When RbYTe₄ [P4/nbm, tetragonal] is calculated with r²SCAN+rVV10 shifted to the HSE06 gap, the calculated absorption onset relative to the band gap is 1.26 eV, the threshold energy for direct absorption of 10 per micrometer is 2.02 eV, the α_direct at λ = 589 nm is 12 per μm and the ideal solar cell efficiency η (thickness L = 0.5 μm, direct absorption) is 5.7 %. When GdOF [P4/nmm, tetragonal] is calculated with PBEsol, the enthalpy of formation is -3.76 eV per atom. Experimentally, GdOF (R-3m) has a formation enthalpy of -1201 kJ/mol (powder, 298 K, oxide melt drop solution calorimetry). When AgZnInTe3 [Cm] is calculated with mBJ, the directional harmonic mean hole mass ⟨1/m_h*⟩⁻¹ is 0.693 m₀. We ran r2SCAN on Na₅InO₄ [Pmmn, orthorhombic] and found that its D_calc is 3.21 g/cc and its cohesive energy is 3.48 eV per atom. We ran r²SCAN+rVV10 on C₁₀H₆Cl₄CuF₂N₂ [P1̄, triclinic] and found that its m*_DOS (electrons) is 20 m₀, its CB effective density of states at 300 K is 2.2e+21 per cm³, its ΔE to next CB (same spin) is 1.31 eV, its effective mass (holes) is 33 m₀, its hole DOS effective mass is 12 m₀ and its valence band effective density of states N_v at 300 K is 1e+21 per cm³. When Zr₆RuAlC₄ [P6̄m2, hexagonal] is calculated with rev-vdW-DF2, the near-Fermi-level density of states (DOS, window half-width ≈ 0.4 eV) is 0.376 states/eV per atom. We ran r²SCAN+rVV10 on Fm-3m Au(110) on P-3m1 Ge2As2Te5(0001) (remark: this method failed a lab check: work of separation) and found that its W_sep is 1.04 J/m^2. When TlAuH₂Cl₈ [P1̄, triclinic] is calculated with r²SCAN+rVV10 shifted to the HSE06 gap, the threshold energy for direct absorption of 1 per micrometer is 3.13 eV, the calculated absorption onset relative to the band gap is 0.26 eV, the threshold energy for direct absorption of 10 per micrometer is 3.52 eV, the α_direct at λ = 589 nm is 0.00 per μm and the ideal solar cell efficiency η (thickness L = 0.5 μm, direct absorption) is 3.4 %. When Pb₂SnS₃ [Pmmn, orthorhombic] is calculated with PET-OMAD-S (machine-learned potential), the enthalpy of formation is -0.52 eV per atom. When RhPBr₂ [P3m1, trigonal] is calculated with r²SCAN+rVV10, the bulk elastic modulus is 42 GPa. We ran r2SCAN on NiPtAl [I4mm] and found that its imaginary part of the interband dielectric function at 0.5 eV is 72, its imaginary part of the interband dielectric function at 0.75 eV is 46, its imaginary part of the interband dielectric function at 1 eV is 26, its imaginary part of the interband dielectric function at 1.25 eV is 22, its imaginary part of the interband dielectric function at 1.5 eV is 15 and its imaginary part of the interband dielectric function at 2 eV is 11. When Eu₂ThH₈ [Immm, orthorhombic] is calculated with r2SCAN, the magnitude of the Eu spin magnetic moment with spin-orbit coupling is 6.53 μB. We ran r2SCAN on Ti₃NbZn₄ [Pmmm, orthorhombic] and found that its net magnetic moment μ is 0.00 μ_B/atom. We ran r²SCAN+rVV10 on Rb₂ZnSnSe₄ [I4̄2m, tetragonal] and found that its calculated direct gap E_g,dir with spin-orbit coupling included is 2.14 eV. We ran r2SCAN on La₃Bi₆SbAs₂ [C2/m, monoclinic] (biaxially strained by -1% in the (010) plane) and found that its maximum first-shell bond length around arsenic is 3.597 Å and its (010) out-of-plane strain is 0.661 %. When MgTaNbO₆ [P2₁2₁2, orthorhombic] is calculated with r2SCAN, the atomisation energy per atom including spin-orbit effects is 6.69 eV per atom.